Calculated properties

Hf2TiRu in P4/mmm, #123 by DFT-r2SCAN → formation enthalpy -0.4 eV per atom
Ca2RhIrSb2 in Ibam, #72, 193Ir Mössbauer parameters by DFT-r2SCAN → Ir Mössbauer isomer shift with respect to iridium metal -1.01 mm/s
Y2NbIr4Ga3 in P-4m2, #115 by DFT-r2SCAN → elastic stiffness constant C11 183 GPa, elastic stiffness constant C12 123 GPa, elastic stiffness constant C13 138 GPa, elastic stiffness constant C33 228 GPa, elastic stiffness constant C66 66.0 GPa
Mg-doped SiO2 glass (22 cation % Mg) by r2SCAN+rVV10 (remark: a learned potential made the glass; this method failed its lab check; its conductivities tend to be low) → kAF (T = 100 K) 0.436 W/m-K, kAF (T = 150 K) 0.608 W/m-K, kAF (T = 200 K) 0.727 W/m-K, kAF (T = 250 K) 0.812 W/m-K, kAF (T = 400 K) 0.962 W/m-K, kAF (T = 500 K) 1.02 W/m-K
Mn3Si (trimanganese silicide) in P63/mmc, #194 by vdW-DF2 (remark: not the ground state) → volume per atom 12 Å³ per atom [experiment: Mn3Si (Fm-3m): volume = 11.67 Å³/atom (diffraction)]
MgRhPdGa in F-43m, #216 by DFT-r2SCAN → ρ_calc 8.81 g/cm3
KTlRe2O8(2-11) surface in P-1, #2 by DFT-r2SCAN → surface energy 0.2 J/m²
Li4Hg16Cd13Mn2Se32 in Cmm2, #35 by r2SCAN+rVV10 → bulk modulus B 48 GPa
Mg2Ag9Sn in P4/mmm, #123 by DFT-r2SCAN → free-carrier plasma frequency 6.31 eV, Fermi velocity vF (rms) 10.1 ×10⁵ m/s, ρ0 × λ 13.4 ×10⁻¹⁶ Ω m², ħω_p,min 4.65 eV, max. plasma freq. 7.00 eV, ρ0λ along the best axis 11.3 ×10⁻¹⁶ Ω m²
CoNi2Pt in P4/mmm, #123 by DFT-r2SCAN → average atomic basin volume of cobalt from Bader analysis 10.1 Å³, average atomic basin volume of nickel from Bader analysis 10.5 Å³, average atomic basin volume of platinum from Bader analysis 16.9 Å³
LiZnPO4·H2O in Pna21, #33, valence-band holes by HSE06 + SOC (remark: The holes are so heavy that they may hop rather than move in bands, which the calculation assumes) → thermoelectric power at 600 K and a carrier density of 1e+18 cm⁻³ 805 μV/K, thermoelectric power at 600 K and a carrier density of 1e+19 cm⁻³ 607 μV/K, thermoelectric power at 600 K and a carrier density of 1e+20 cm⁻³ 408 μV/K, thermoelectric power at 600 K and a carrier density of 1e+21 cm⁻³ 209 μV/K
BaSi2O5 in Pnma, interstitial Ba by r2SCAN with HSE06 band edges (remark: further charges may be stable) → N_unpaired (q = +2) 0.00, N_unpaired (q = +1) 1